[measured] GdH2NO5 (P21, 18 atoms per cell, 296 K, diffraction): unit cell volume = 182 Å³, or 10.11 Å³ per atom